The element No has a first ionization potential of 639 kJ/mol. In the gas phase, lithium has a first ionization potential of 520 kJ/mol as a free atom. For Es, the first ionization potential is 614 kJ/mol. Tables give the first ionization potential of bismuth as 703 kJ/mol.